formula, symmetry, case, method, result, measured
Tl₂CrF₆, P-3m1, -, r2SCAN+U, convex hull distance ΔE_hull 49 meV atom⁻¹; D_calc 6.74 g cm⁻³; formation energy per atom including spin-orbit coupling -2.400 eV per atom, -
ZrTaSi, I4/mmm, +1.5% shear strain between [001] and [100], HSE12, softest optical mode frequency at q = 0 (negative if unstable) 139.9 cm⁻¹, -
Ag₂CdSnSe₂S₂, C2, -, HSE06+D3, ΔH_f -0.40 eV per atom, -
Sr₂Au₆ZnSn, C2/m, -, r²SCAN, mean atoms-in-molecules (AIM) basin volume for Sr 20.1 Å^3; mean atoms-in-molecules (AIM) basin volume for Au 27.0 Å^3; mean atoms-in-molecules (AIM) basin volume for Zn 14.5 Å^3; mean atoms-in-molecules (AIM) basin volume for Sn 23.9 Å^3, -
Fe8Ti3O18, Cm, -, r2SCAN+U, volume per atom 12.5 Å^3/atom, -
beta-vanadium(IV) oxide sulfate, Pnma, -, r2SCAN+U, antiferromagnetic ordering temperature 6.1 K; mean-field critical temperature 13 K; Θ_CW -6.9 K; magnon band width 8.2 meV; maximum magnon propagation speed 2.0 km s⁻¹; smallest spin wave velocity 1.0 km s⁻¹, Néel temperature 25 K (β)
perovskite sodium antimonate, -, -, r²SCAN, volume per atom 11.3 Å^3/atom, volume 11.21 Å³/atom (diffraction)
c-indium(III) oxide, -, Si–Al defect pair (SiIn–AlIn), HSE06, "complex binding energy ((Al_{In}–Si_{In})[2+] formed from Al_{In}[1+] + Si_{In}[1+], > 0 is attractive) 0.52 eV; complex binding energy ((Al_{In}–Si_{In})[1+] formed from Al_{In}[0] + Si_{In}[1+], > 0 is attractive) 0.17 eV", -